HISS gives TaRh2Al (P4/mmm) (remark: without LO-TO splitting) a highest zone-center phonon frequency of 354 cm⁻¹.
PET-OMat-S (machine-learned potential) predicts that PdNi2Al (P4/mmm) (at 5 GPa) (remark: without LO-TO splitting) has a highest zone-center phonon frequency of 319 cm⁻¹.
DFT (PBEsol) predicts that Zn2InAl3O8 (R-3m) (remark: without LO-TO splitting) has a highest zone-center phonon frequency of 690 cm⁻¹.
DFT (PBEsol) gives Cd2Hg4STe5 (P3m1) (+1.5% uniaxial strain along [1-100]) (remark: without LO-TO splitting) a highest zone-center phonon frequency of 260 cm⁻¹.
Hartree-Fock+SOC predicts that chalcopyrite magnesium germanium arsenide (at 1.5 GPa) (remark: without LO-TO splitting) has a highest zone-center phonon frequency of 315 cm⁻¹.
r2SCAN+U gives SrNiF4 (P2_1/c) (remark: without LO-TO splitting) a highest zone-center phonon frequency of 515 cm⁻¹.
In the lab, unstrained Sn (beta-Sn, body-centred tetragonal, I41/amd) shows a highest zone-centre phonon of 125.1 cm⁻¹ (300 K, Raman scattering). optB88-vdW gives β-tin (I4_1/amd) (+0.5% uniaxial strain along [100]) (remark: without LO-TO splitting) a highest zone-center phonon frequency of 104 cm⁻¹.
DFT (r2SCAN) predicts that bismuth indate (Pcca) (remark: has imaginary modes; without LO-TO splitting) has a highest zone-center phonon frequency of 650 cm⁻¹.
r2SCANh gives Rb4Hf4Ge3O16 (R3m) (remark: without LO-TO splitting) a highest zone-center phonon frequency of 870 cm⁻¹.
PET-OMat-S (machine-learned potential) gives V2Cu2C (R-3m) (remark: without LO-TO splitting) a highest zone-center phonon frequency of 737 cm⁻¹.
DFT (r2SCAN) gives IrAsS (Pca2_1) (remark: without LO-TO splitting) a highest zone-center phonon frequency of 397 cm⁻¹.
DFT (r2SCAN) gives LaRu2GeP (I4mm) (+2% biaxial strain in the (001) plane, other dimensions held) (remark: without LO-TO splitting) a highest zone-center phonon frequency of 327 cm⁻¹.
DFT (r2SCAN) gives Cd2SeTe (I-42d) (remark: without LO-TO splitting) a highest zone-center phonon frequency of 179 cm⁻¹.
r2SCAN+U gives Y2MnCrO6 (P2_1/c) (remark: without LO-TO splitting) a highest zone-center phonon frequency of 662 cm⁻¹.
r2SCAN+rVV10 predicts that BaAuScTe3 (P2_1/m) (remark: has imaginary modes; without LO-TO splitting) has a highest zone-center phonon frequency of 231 cm⁻¹.
hybrid DFT (HSE06) gives SrCaS2O8 (P-3m1) (remark: without LO-TO splitting) a highest zone-center phonon frequency of 1231 cm⁻¹.
r2SCAN+rVV10 gives C6H4CdN4S2 (P2_1/m) (remark: without LO-TO splitting) a highest zone-center phonon frequency of 3192 cm⁻¹.
DFT (r2SCAN) gives Cu5Al (Cmmm) (on the lattice of Ni5Al) (remark: without LO-TO splitting) a highest zone-center phonon frequency of 359 cm⁻¹.
DFT (r2SCAN) predicts that Ba5Bi2O9(O2) (C2) (remark: has imaginary modes; without LO-TO splitting) has a highest zone-center phonon frequency of 848 cm⁻¹.
DFT (r2SCAN) gives BiGa3(BO3)4 (R32) (remark: without LO-TO splitting) a highest zone-center phonon frequency of 1314 cm⁻¹.
hybrid DFT (HSE06) gives ordered Cd0.5Zn0.5Te (Pmm2) (+1% biaxial strain in the (001) plane) (remark: without LO-TO splitting) a highest zone-center phonon frequency of 185 cm⁻¹.
DFT (PBEsol) predicts that SrLu2S4 (Fd-3m) (remark: without LO-TO splitting) has a highest zone-center phonon frequency of 329 cm⁻¹.
DFT (r2SCAN) predicts that Li2Ca2BrCl5 (P1) (remark: without LO-TO splitting) has a highest zone-center phonon frequency of 282 cm⁻¹.
DFT (r2SCAN) predicts that barium metaniobate (Pmma) (remark: has imaginary modes; without LO-TO splitting) has a highest zone-center phonon frequency of 841 cm⁻¹.